First-principles data

## Mn4OF8 (Cc)
r2SCAN+U results
mean Bader charge on manganese atoms: 1.81 e
mean Bader charge on oxygen atoms: -1.08 e
mean Bader charge on fluorine atoms: -0.77 e

## (010) KCuZrSe3 surface (Cmcm)
r2SCAN results
E_vac − E_VBM: 2.06 eV

## Zr2CuAl (I4/mmm)
PBEsol results
softest optical mode frequency at q = 0 (negative if unstable): 101.0 1/cm

## ZnWSiN4 (R3)
r2SCAN results
volume per atom: 13.0 A^3/atom

## MgTa2Se3S (Pmn21)
PBEsol results
calculated band gap E_g: 0.25 eV

## double perovskite Sr2YSbO6, strontium-site vacancy (VSr)
r2SCAN with HSE06 band edges results
ZPL (e⁻ capture at q = -1): 4.29 eV
relaxation energy for electron capture in charge state -1: 1.28 eV
mean energy of the phonons coupled to electron capture by a center of charge -1: 53 meV
lower bound on the electron–phonon coupling strength (Huang–Rhys S) for electron capture at defect charge -1: 24.2
classical electron capture barrier ΔE_b (initial charge -1): 1.78 eV
emission maximum assuming radiative electron capture by a center of charge -1: 3.01 eV

## In2GaAlP4 (Pm), -3% uniaxial strain along [010], other dimensions held
HSE06 results
softest optical mode frequency at q = 0 (negative if unstable): 54.72 1/cm

## Ba2La3Cr3Ti2O15 (Cmmm)
r2SCAN+U results
Cr 3d orbital occupancy per atom: 4.1
occupied Cr 3d band centre relative to the VBM: -2.43 eV
Ti 3d orbital occupancy per atom: 1.9
occupied Ti 3d band centre relative to the VBM: -4.27 eV
O 2p orbital occupancy per atom: 5.0
occupied O 2p band centre relative to the VBM: -3.27 eV

## Sr3Sn4 (Immm)
r2SCAN results
E_f: -0.65 eV atom⁻¹

## Cs4Co2VReN7 (P-1)
r2SCAN results
maximum local magnetic moment: 2.16 μ_B
magnetic polarization J: 0.00 T
energy gain of the FM state over the most stable alternative spin configuration: -137 meV per magnetic atom

## T′-La2CuO4 (I4/mmm)
r2SCAN results
volume per atom: 14.4 A^3/atom
experiment: La2CuO4 (Cmce): volume = 13.63 Å³/atom (diffraction)

## Li2MnSnS4 (Pna21)
r2SCAN results
occupied S 3p band centre relative to the VBM: -2.18 eV